Calculated properties

SrPd2P2 (I4/mmm, #139) by PBEsol => lowest optical phonon at the zone centre (negative if imaginary) 90.09 cm⁻¹, mean linear thermal expansion coefficient at 300 K 15.23 10⁻⁶/K, mean Grüneisen parameter at 300 K 2.368, heat capacity at constant pressure at 300 K 121.65 J/(mol K), entropy at 298.15 K 172.55 J/(mol K)
chalcopyrite LiGaTe2, at 2 GPa by PET-OMAD-S (machine-learned potential) => lowest optical phonon at the zone centre (negative if imaginary) 44.62 cm⁻¹, mean linear thermal expansion coefficient at 300 K 8.130 10⁻⁶/K, mean Grüneisen parameter at 300 K 0.679, heat capacity at constant pressure at 300 K 91.92 J/(mol K), entropy at 298.15 K 148.80 J/(mol K) [experiment: LiGaTe2 (chalcopyrite, I-42d) at ambient pressure: linear thermal expansion coefficient 9.8 10⁻⁶/K (303 to 563 K, variable-temperature powder XRD)]
Pb2SnS3 (P-3m1, #164) by PBEsol => lowest optical phonon at the zone centre (negative if imaginary) 47.92 cm⁻¹, mean linear thermal expansion coefficient at 300 K 21.36 10⁻⁶/K, thermal expansion coefficient across the c axis at 300 K 22.77 10⁻⁶/K, thermal expansion coefficient along the c axis at 300 K 18.55 10⁻⁶/K, mean Grüneisen parameter at 300 K 2.413, heat capacity at constant pressure at 300 K 151.68 J/(mol K)
RbLaS2 (R-3m, #166) by PBEsol => lowest optical phonon at the zone centre (negative if imaginary) 68.97 cm⁻¹, mean linear thermal expansion coefficient at 300 K 14.80 10⁻⁶/K, thermal expansion coefficient across the c axis at 300 K 10.63 10⁻⁶/K, thermal expansion coefficient along the c axis at 300 K 23.14 10⁻⁶/K, mean Grüneisen parameter at 300 K 1.347, heat capacity at constant pressure at 300 K 96.96 J/(mol K)
L21 TiAu2In by PBEsol => lowest optical phonon at the zone centre (negative if imaginary) 84.07 cm⁻¹, mean linear thermal expansion coefficient at 300 K 14.74 10⁻⁶/K, mean Grüneisen parameter at 300 K 2.752, heat capacity at constant pressure at 300 K 102.24 J/(mol K), entropy at 298.15 K 188.84 J/(mol K)
ScB2C2 (P4/mbm, #127) by PBEsol => lowest optical phonon at the zone centre (negative if imaginary) 185.6 cm⁻¹, mean linear thermal expansion coefficient at 300 K 6.476 10⁻⁶/K, mean Grüneisen parameter at 300 K 1.210, heat capacity at constant pressure at 300 K 71.45 J/(mol K), entropy at 298.15 K 57.60 J/(mol K)
TiNbN2 (P-6m2, #187) by PBEsol => lowest optical phonon at the zone centre (negative if imaginary) 202.1 cm⁻¹, mean linear thermal expansion coefficient at 300 K 5.522 10⁻⁶/K, thermal expansion coefficient across the c axis at 300 K 5.663 10⁻⁶/K, thermal expansion coefficient along the c axis at 300 K 5.239 10⁻⁶/K, mean Grüneisen parameter at 300 K 1.632, heat capacity at constant pressure at 300 K 75.00 J/(mol K)
laurite (RuS2) by PBEsol => lowest optical phonon at the zone centre (negative if imaginary) 178.7 cm⁻¹, mean linear thermal expansion coefficient at 300 K 5.955 10⁻⁶/K, mean Grüneisen parameter at 300 K 1.495, heat capacity at constant pressure at 300 K 62.19 J/(mol K), entropy at 298.15 K 55.77 J/(mol K) [experiment: heat capacity 60.81 J/(mol K) (powder, 298.15 K, adiabatic calorimetry), standard entropy 54.4 J/(mol K) (pyrite type, 298 K)]